SrScZn2 [P4/mmm] by r2SCAN meta-GGA => ⟨q_Bader⟩(Sr) 1.22 e, ⟨q_Bader⟩(Sc) 1.43 e, ⟨q_Bader⟩(Zn) -1.33 e
intermetallic CaLa₂Ni₄Ga₂ [#12] by r2SCAN meta-GGA => unit-cell edge length a 10.29 Å, b 4.168 Å, unit cell dimension c 8.194 Å, theoretical density 6.632 g cm⁻³, ⟨dNN⟩ 2.574 Å, β (conventional cell) 99.53 deg
platinum boride Pt₄B₃ [#15], (001) surface, terminated by half a plane of B over Pt by r2SCAN meta-GGA => surface energy γ 1.45 J m-2
LaAuO2 [R-3m], +0.5% biaxial strain in the (0001) plane by N12 => lowest q = 0 optical phonon frequency ν_opt (minus sign if imaginary) 83.23 cm⁻¹
MnRuSn [F-43m], (211) surface by r2SCAN meta-GGA (remark: perhaps lowered by a distortion) => surface energy γ 1.42 J m-2
double perovskite MgLa₂GeO₆ by DFT (PBEsol) (remark: without LO-TO splitting) => ω_max(Γ) 706 cm⁻¹
PdSi4P4 [P1] by r2SCAN meta-GGA => single-crystal elastic constant C45 2.2 GPa, single-crystal elastic constant C46 -1.0 GPa, single-crystal elastic constant C56 -1.5 GPa
lutetium titanium silicide LuTiSi [#129] by r2SCAN meta-GGA => imaginary dielectric function ε2 (interband only) at 0.5 eV 27, imaginary dielectric function ε2 (interband only) at 0.75 eV 23, imaginary dielectric function ε2 (interband only) at 1 eV 21, imaginary dielectric function ε2 (interband only) at 1.25 eV 23, imaginary dielectric function ε2 (interband only) at 1.5 eV 19, imaginary dielectric function ε2 (interband only) at 2 eV 18
Be₂AsN₃ [#36] by r2SCAN+rVV10 => G-modulus 166 GPa, modulus of elasticity 393 GPa
α-HgS, (112̄0) plane strained biaxially by +0.75% by r2SCAN+D3(BJ) => mean atomic volume 24.4 Å3/atom [measured: unstrained HgS (P3221): volume = 23.55 Å³/atom (diffraction)]
ScOF [P21/c] by r2SCAN shifted to the HSE06 gap => threshold energy for direct absorption of 1 per micrometer 6.58 eV, calculated absorption threshold measured from the band-gap energy 0.04 eV, threshold energy for direct absorption of 10 per micrometer 6.67 eV, direct-transition absorption coefficient α(589 nm) 0.00 per μm, theoretical maximum power conversion efficiency of a 0.5 μm thick solar cell from direct absorption 0.0 %
intermetallic WIr [#10] by r2SCAN meta-GGA => mean atomic volume 14.9 Å3/atom [measured: WIr (Pmma): volume = 14.78 Å³/atom (diffraction)]
barium gallium selenide BaGa₂Se₄ [#66], P dopant on a Se site (P_Se) (site 1 of 2), 1 out of 16 by PBEsol+D3 (remark: doubtful: it includes the strain energy of another functional's geometry) => substitution energy 2.35 eV
LaYMnRh2 [Imm2] by SevenNet-l3i5 (machine-learned potential) => energy relative to the Pmmm ordering 1.015 meV atom⁻¹
yttrium hafnium nitride YHf₅N₆ [#12], (010) surface, 4.8 Å thin film by r2SCAN meta-GGA => work function Φ 3.64 eV
Cu6V2S4TeSe3 [Cm], +1% biaxial strain in the (001) plane by r2SCAN meta-GGA => maximum distance from Se to its first-shell neighbors 2.443 Å, strain perpendicular to the (001) plane -0.778 %
VPdCu [P4/nmm] by r2SCAN with spin–orbit coupling => spin magnetisation 0.15 T
intermetallic ScNbRu₂ [#225] by r2SCAN, from the Fermi surface => mean intraband plasma frequency 2.82 eV
Mg2Si2AsP3 [C2], interstitial H by r2SCAN with HSE06 band edges => (+/-) defect level above the top of the valence band 1.39 eV, (+/-) defect level below the bottom of the conduction band 0.54 eV
manganese cobalt gallium germanide Mn₂Co₂GaGe [#26] by r2SCAN meta-GGA => Vzz(Ga) 6.89 ×10²¹ V/m², EFG asymmetry (Ga) 0.22, magnitude of e²qQ/h at the Ga site 28.5 MHz, highest NQR transition frequency for Ga 14.4 MHz, Vzz(Ge) 8.69 ×10²¹ V/m², EFG asymmetry (Ge) 0.32
HfAsH [#187] by r2SCAN meta-GGA => energy above the convex hull 0.0 meV atom⁻¹, energy of cohesion 4.83 eV/atom, theoretical density 10.45 g cm⁻³, formation energy per atom including spin-orbit coupling -0.975 eV/atom
barium strontium magnesium hydride BaSrMgH₆ [#156] by HSE06 hybrid DFT => unit-cell edge length a 5.577 Å, unit cell dimension c 4.367 Å, theoretical density 3.604 g cm⁻³, ⟨dNN⟩ 2.109 Å
strontium lanthanum gold selenide SrLaAuSe₃ [#63] by r2SCAN+rVV10 => compression modulus 50 GPa
intermetallic RuRh [#164], ε_[112̄0] = +2%, uniaxial by MACE-MPA-0 (machine-learned potential) => ΔE vs. the undeformed cell 7.771 meV atom⁻¹, σ_uniaxial (tensile > 0) 8.603 GPa